Nb3O10Sr2Tl [#123]; r2SCAN meta-GGA; mean atoms-in-molecules (AIM) basin volume for Tl 31.6 Å^3; mean atoms-in-molecules (AIM) basin volume for Sr 15.8 Å^3; mean atoms-in-molecules (AIM) basin volume for Nb 9.2 Å^3; mean atoms-in-molecules (AIM) basin volume for O 14.4 Å^3
AlGa4P6Sc [#156]; r2SCAN meta-GGA; lowest ω_opt(Γ) (< 0 if imaginary) 29.22 cm-1; one-third of the trace of the high-frequency dielectric tensor 9.028; mean long-wavelength refractive index 3.005; optical birefringence (extraordinary minus ordinary) 0.007
AsCd4KP2 [#166]; r²SCAN+rVV10; conduction-band effective mass 0.06 m0
Al3AsP2 [#156], pressure: 1 GPa; DFT (PBEsol); lowest ω_opt(Γ) (< 0 if imaginary) 73.71 cm-1; lattice thermal conductivity at 300 K, averaged over x, y and z 46.35 W/(m K); 300 K lattice thermal conductivity (LTC) transverse to the c axis 52.13 W/(m K); κL,c(300 K) 34.79 W/(m K); mean phonon thermal conductivity κph at 300 K, excluding phonon-isotope scattering 46.35 W/(m K)
Li4O5Pu [#87]; r2SCAN meta-GGA; Pu–O nearest-neighbor distance 1.98 Å; Li–O nearest-neighbor distance 2.03 Å
RbNiRhF6 [P312]; r²SCAN+U; principal EFG component Vzz at the Rb site -7.10 ×10²¹ V/m²; Rb-site field-gradient asymmetry parameter 0.00; abs(CQ) for Rb 22.9 MHz; highest zero-field quadrupole resonance frequency of the Rb nuclei 11.5 MHz; principal EFG component Vzz at the Ni site 0.62 ×10²¹ V/m²; Ni-site field-gradient asymmetry parameter 0.00
BaS3Ti [#11]; r²SCAN+rVV10; incompressibility 40 GPa [experiment: BaS3Ti (P63/mmc): bulk modulus = 55.4 GPa (powder, synchrotron XRD in a diamond anvil cell)]
ZnHgS2 [P3m1]; HSE06 hybrid DFT; E_form -0.58 eV atom⁻¹
Mg2STe(101) surface [#122]; r²SCAN+rVV10; surface energy σ 0.70 J/m2
Cu2PS4 [I-42m]; r2SCAN meta-GGA; real part ε1 of the complex permittivity for 633 nm light 3.9; imaginary dielectric function ε2(633 nm) 2.3
AuPt2Ti2 [#127]; r2SCAN meta-GGA; mean atoms-in-molecules (AIM) basin volume for Ti 9.4 Å^3; mean atoms-in-molecules (AIM) basin volume for Pt 20.8 Å^3; mean atoms-in-molecules (AIM) basin volume for Au 21.2 Å^3
O24P6SbTi3V2 [#146]; HSE06 hybrid DFT; theoretical Eg^dir 1.65 eV; theoretical Eg^SOC 1.64 eV
C16H12I2N4O2 [P-1]; r²SCAN+rVV10; theoretical energy gap 1.03 eV
Ba2SeF2 [I4/mmm], at 600 K; r²SCAN+rVV10; cubic-to-harmonic force ratio in percent at classical thermal displacements 28; four-phonon percentage of the total scattering rate of heat-carrying phonons 22; Wigner coherence term as a percentage of total κL 8
O2RbSc [#122], at the lattice parameters of RbAlO2; WC; theoretical direct gap Eg,dir 4.296 eV
VFe2Al5 [I4/mmm]; r2SCAN meta-GGA; V 3d partial density of states at the Fermi level per eV per V atom 0.89; Fe 3d partial density of states at the Fermi level per eV per Fe atom 0.56; Al 3p partial density of states at the Fermi level per eV per Al atom 0.13
AcNaPb2S4 [#139]; r²SCAN+rVV10; energy above the ground-state hull 0.0 meV per atom; cohesive energy 4.34 eV atom⁻¹; density ρ 6.23 g cm⁻³; energy of formation including the spin-orbit interaction -1.340 eV atom⁻¹
KBiZr2O6 [R3]; DFT (PBEsol); median energy of optical transitions 6.387 eV
LaRuSi [P4/nmm]; r2SCAN meta-GGA; E_form -0.85 eV atom⁻¹
Cl6Ge2Mn [#12]; r²SCAN+U+rVV10; average volume per atom 23.4 Å3/atom
BiMoO8PRb2(101) surface [#73], top layer a half layer of O, then O, a half layer of O and Rb; r2SCAN meta-GGA; surface energy σ 0.38 J/m2
NaSbS2 [R-3m]; r2SCAN meta-GGA; total magnetic moment per atom 0.00 Bohr magnetons per atom
MoSe4Ta2 [#12]; r2SCAN meta-GGA; average volume per atom 19.3 Å3/atom
Co5O8 [F-43m]; r2SCAN meta-GGA; largest local moment 2.64 Bohr magnetons; μ_0M_s 0.46 T; absolute value of the spin polarization at EF 100 %; energy of the lowest non-ferromagnetic order relative to the ferromagnetic state 54 meV per magnetic atom